DFT results

crystal	space group	system	theory	result	measured
K3CrS4	Fmm2	-	r2SCAN+rVV10	cell volume per atom 26.8 Å^3/atom	-
MnFe2O4	Imma	double counting: following, kelvin: 600	PBEsol+DMFT at 600 K, paramagnetic	paramagnetic DMFT band gap 4.5 eV; DMFT long-time local moment along one axis in the paramagnetic state, maximum over sites 4.8 Bohr magnetons; largest equal-time local moment along one axis in DMFT 4.80 Bohr magnetons	MnFe2O4 (Fd-3m): optical gap = 1.5 eV (nanostructure, 6 nm, diffuse reflectance)